Task: estimate the r²SCAN result for Dy2Tl (space group Pmmn).
Answer: reflectivity (450 nm) 45 %, reflectivity (550 nm) 49 %, reflectivity (633 nm) 52 % and reflectivity (650 nm) 53 %

Task: estimate the GGA-PBEsol result for Mg2GeZnO4 (space group Pmm2).
Answer: lowest q = 0 optical phonon frequency ν_opt (minus sign if imaginary) -236.9 cm^-1, mean electronic dielectric constant ε_∞ 5.767 and static refractive index n(0) averaged over directions 2.401

Q: What does r²SCAN give for La4Pt3 (space group R-3c)?
A: The d_NN(La–Pt) is 2.86 Å.

Task: estimate the r²SCAN result for K2SiO2(NH2)2 (space group P21/c).
Answer: incompressibility 31 GPa

Q: What does r²SCAN give for Sc4BiPSe2 (space group P2/m)?
A: The real dielectric function ε_1(633 nm) is 5.1 and the imaginary permittivity ε″ at 633 nm is 9.5.

Q: What does HSE give for KSr2LaTe4 (space group P2/m)?
A: The calculated smallest valence-to-conduction band separation at the same k-point is 1.65 eV, the calculated band-gap energy (incl. SOC) is 1.37 eV and the calculated smallest direct gap including spin–orbit coupling (SOC) is 1.37 eV.

Task: estimate the r2SCAN+D3(BJ)-ATM result for a neutral Cd vacancy (site 2 of 5) in Cd7HgS7Se (space group Cm) (32 atoms per supercell, pure elements as reference) (remark: doubtful: the cell isn't fully relaxed).
Answer: E_f 4.47 eV

Q: What does HSE give for LuWO4 (space group P2/c)?
A: The formation energy per atom is -2.73 eV atom⁻¹.

Q: What does r2SCAN+U give for Ag2CuMnO4 (space group P2/m) (at T = 300 K)?
A: The force from third-order IFCs as % of that from second-order IFCs at classical thermal displacements is 16, the four-phonon scattering as a percentage of all scattering of heat-carrying phonons is 17 and the percentage of lattice thermal conductivity from wave-like tunnelling is 2.

Task: estimate the r2SCAN with HSE06 band edges result for Ca on the Hf site in CaHfS3 (space group Pnma) (in the growth regime where the defect forms most readily) (remark: further charges may be stable).
Answer: defect formation energy ΔH_D,q (q = 0, E_F = E_V) 3.01 eV, defect formation energy ΔH_D,q (q = -1, E_F = E_V) 3.02 eV and defect formation energy ΔH_D,q (q = -2, E_F = E_V) 3.41 eV

Task: estimate the r²SCAN result for Nb5Mn4Ru (space group P4/mmm).
Answer: DOS within ~0.2 eV of E_F 0.411 states/eV per atom

Q: What does vdW-DF-cx give for FeGe2 (space group I4/mcm)?
A: The spin magnetic moment of Fe is 1.42 μB.
Experiment gives it an ordered moment of 1.2 μB (for Fe).

Task: estimate the r²SCAN result for FeCo3 (space group I4/mmm).
Answer: wavelength of the reflectance dip 420 nm and reflectance at the dip 53 %

Task: estimate the r2SCAN+U+rVV10 result for TlMnTiCl6 (space group Cc).
Answer: V_zz at the Ti nucleus 8.85 ×10²¹ V/m², Ti-site field-gradient asymmetry parameter 0.34, unsigned quadrupole coupling constant (QCC) of Ti 52.9 MHz and frequency of the uppermost Ti NQR line 11.2 MHz

Task: estimate the r²SCAN result for NbNi9In2 (space group P4/mmm).
Answer: average volume of niobium atoms by Bader partitioning 12.1 Å3, average volume of nickel atoms by Bader partitioning 12.0 Å3 and average volume of indium atoms by Bader partitioning 14.1 Å3

Task: estimate the r2SCAN+SOC result for holes in BiGa3(BO3)4 (space group R32).
Answer: thermopower S with 1e+18 carriers/cm³ at 600 K 719 μV/K, thermopower S with 1e+19 carriers/cm³ at 600 K 520 μV/K, thermopower S with 1e+20 carriers/cm³ at 600 K 323 μV/K and thermopower S with 1e+21 carriers/cm³ at 600 K 133 μV/K